Calculated properties

| Formula | Space group | System | Theory | Remark | Result | measured |
|---|---|---|---|---|---|---|
| Sr2Ag3AuIn4 | P-4m2 | - | r²SCAN | - | distance between the nearest silver and indium atoms 2.73 Å; distance between the nearest gold and indium atoms 2.75 Å; distance between the nearest strontium and indium atoms 3.58 Å | - |
| RbPrTe4 | P4/nbm | - | r²SCAN+rVV10 | - | shear modulus G 17.8 GPa; E-modulus 44.3 GPa; lateral contraction ratio ν 0.25; mass density 5.57 g/cm3; incompressibility K 27.3 GPa; elastic anisotropy (universal index) 1.1 | - |
| Ge3Si5C6 | Cm | Si_Ge⁰ (next to 2 C), pure-element reservoirs, 42-atom supercell | PBEsol | - | energy of formation -0.52 eV | - |
| Rb2AgLuF6 | I4/m | - | r²SCAN | - | avg. Bader vol. (Rb) 26.1 Å³; avg. Bader vol. (Ag) 19.5 Å³; avg. Bader vol. (Lu) 11.6 Å³; avg. Bader vol. (F) 16.3 Å³ | - |
| NaCaTi2W2Co4GeAs5 | Pm | - | r²SCAN | - | mass density 7.28 g/cm3; E_hull (compound itself excluded from the hull) 21 meV per atom; cohesive energy 4.67 eV atom⁻¹ | - |
| AlVO4 | P-1 | V 2p core level, reference: vanadium, in space group 229 | r²SCAN | - | binding energy below the valence band edge 514.72 eV; binding energy shift ΔEB 2.62 eV; ΔBE (initial-state contribution) 0.47 eV; final-state contribution to the core-level shift 2.15 eV | - |
| NiAu2Zn | Pmmm | - | r²SCAN | - | N(E) within ~0.2 eV of EF 0.480 states/eV per atom; average Fermi velocity 6.224 10⁵ m/s | - |
| Tl2SrMnF6 | Pmmn | - | r²SCAN+U | - | spin splitting between the valence band edges 2.00 eV; fully spin-polarised energy range at the bottom of the conduction band 0.00 eV | - |
| YScAl3Si2 | Cm | - | r²SCAN | - | elastic stiffness C11 200 GPa; elastic stiffness C12 53.6 GPa; elastic stiffness C13 35.4 GPa; elastic stiffness C22 181 GPa; elastic stiffness C23 66.9 GPa; elastic stiffness C33 178 GPa | - |
| RbLiHfS3 | Cmcm | Co_Hf, growth conditions most conducive to defect formation | r²SCAN with HSE06 band edges | - | defect formation energy ΔHD,q (q = -3, EF = EV) 6.46 eV | - |
| LiNbO3-type magnesium titanate | R3c | - | rigid-ion Morse (force field) | - | volume per atom 10.3 A^3/atom | MgTiO3 (R-3): volume = 10.25 Å³/atom (diffraction) |
| In0.875Ga0.125As0.25P0.75/InP interface, coherently strained to (110)-oriented InP | - | - | HSE06 with spin–orbit coupling | - | conduction-band edge of the second layer above that of the first layer 0.118 eV; valence-band edge of the first layer above that of the second layer 0.140 eV; theoretical band gap Eg of the first layer 1.127 eV; theoretical band gap Eg of the second layer 1.384 eV | - |
| Fe6PdNi5 | Cmmm | - | MACE-MPA-0 (machine-learned potential) | - | ΔHf -0.04 eV atom⁻¹ | - |
| RbK(BF4)2 | R-3m | - | r²SCAN | - | Rb-site Vzz 2.60 ×10²¹ V/m²; Rb quadrupolar asymmetry parameter ηQ 0.00; size of the Rb NMR quadrupolar coupling CQ 8.39 MHz; highest nuclear quadrupole resonance frequency of rubidium 4.19 MHz; K-site Vzz -2.15 ×10²¹ V/m²; K quadrupolar asymmetry parameter ηQ 0.00 | - |
| lithium gallate | Pna21 | n-type carriers | r²SCAN with spin–orbit coupling | - | S (900 K, doping 1e+18 cm⁻³) -525 uV/K; S (900 K, doping 1e+19 cm⁻³) -328 uV/K; S (900 K, doping 1e+20 cm⁻³) -149 uV/K | - |
| LiCuF4 | C2/m | - | r²SCAN | - | ΔHf -2.13 eV atom⁻¹ | - |
| Ag2CdO4 | I41/a | Ag_Cd | r²SCAN with HSE06 band edges | - | number of singly occupied orbitals in the +1 charge state 0.00; number of singly occupied orbitals in the 0 charge state 1; number of singly occupied orbitals in the -1 charge state 0.00 | - |
| RbBiO2 | C2/c | - | r²SCAN+rVV10 | - | volume per atom 20.5 A^3/atom | - |
| NaLi3SiO4 | I41/a | - | r²SCAN | - | average Bader charge of Na 0.88 e; average Bader charge of Li 0.89 e; average Bader charge of Si 3.29 e; average Bader charge of O -1.71 e | - |
| La2Cu3InGe4 | P-4m2 | - | r²SCAN | - | average Bader charge of La 1.53 e; average Bader charge of Cu -0.23 e; average Bader charge of In 0.25 e; average Bader charge of Ge -0.65 e | - |
| Pt2AgSn4 | R-3m | Sb_Sn (4-fold site), 1-in-16 replacement | SevenNet-l3i5 (machine-learned potential) | - | substitution energy E_sub 0.19 eV | - |
| AuNiSb | F-43m | - | HSE06 | - | volume per atom 18.1 A^3/atom | - |
| Sc3(SeO3)4F | P63 | - | r²SCAN | - | VB1–VB2 splitting 0.00 eV | - |
| MnIr2Te6 | C2/m | (100) surface, ending in Te over Ir | r²SCAN | - | outward relaxation of surface Te atoms relative to the slab center -0.12 Å | - |
| Sr2Mg3In4Al | P-4m2 | - | r²SCAN | - | elastic stiffness C11 65.3 GPa; elastic stiffness C12 24.7 GPa; elastic stiffness C13 29.7 GPa; elastic stiffness C33 68.9 GPa; elastic stiffness C44 24.3 GPa; elastic stiffness C66 27.8 GPa | - |
| Bi2Se2S | Immm | n-type carriers | r²SCAN with spin–orbit coupling | The undoped crystal's own electrons and holes change the coefficient by 10 μV/K or more up to 10¹⁸ per cm³ at 300 K, up to 10¹⁹ at 600 K and up to 10²⁰ at 900 K, and the second set's often at heavier doping and lower temperature too. Those values hang on the gap, and on giving electrons and holes the same relaxation time. r2SCAN usually makes a gap too narrow. HSE06 gives these bands a gap of 0.10 eV | S (600 K, doping 1e+18 cm⁻³) -41 uV/K; S (600 K, doping 1e+19 cm⁻³) -108 uV/K; S (600 K, doping 1e+20 cm⁻³) -136 uV/K | - |
| Ti2SnO6 | P-31m | O_i | HSE06 | - | triple donor level (+3/+2) above Ev 0.36 eV; triple donor level (+3/+2) below Ec 3.11 eV; transition level (+2/0) above Ev 1.45 eV; transition level (+2/0) below Ec 2.03 eV; transition level (0/-2) above Ev 2.80 eV; transition level (0/-2) below Ec 0.68 eV | - |
| GaZr2(PO4)3 | R-3c | - | r²SCAN | - | gallium 4s occupation number per atom 2.0; normalized first moment of the occupied Ga 4s projected density of states about the VBM -1.45 eV; gallium 4p occupation number per atom 0.4; normalized first moment of the occupied Ga 4p projected density of states about the VBM -3.11 eV; zirconium 4d occupation number per atom 1.7; normalized first moment of the occupied Zr 4d projected density of states about the VBM -4.20 eV | - |
| SrGaGe | P63/mmc | - | r²SCAN | - | phonon free energy at 50 K 24 meV per atom; phonon free energy at 100 K 18 meV per atom; phonon free energy at 200 K -6 meV per atom; phonon free energy at 298 K -41 meV per atom; phonon free energy at 600 K -193 meV per atom; phonon free energy at 1000 K -454 meV per atom | - |
| V4MnFe | C2/m | - | r²SCAN | - | ρλ along the worst axis 20.7 ×10⁻¹⁶ Ω m² | - |
| CuVF6 | P-1 | - | r²SCAN shifted to the HSE06 gap | - | long-wavelength limit of the optical refractive index n∞ 1.75; high-frequency dielectric constant ε∞ 3.05; n at 589 nm 1.81; Δn (long-wavelength limit) 0.101; optical birefringence at 589 nm 0.137; Abbe value 12 | - |
| MnSbSe2Br | Pnma | - | r²SCAN+rVV10 | - | shear modulus G 22.0 GPa; E-modulus 55.3 GPa; lateral contraction ratio ν 0.26; mass density 5.48 g/cm3; incompressibility K 36.6 GPa; elastic anisotropy (universal index) 0.28 | - |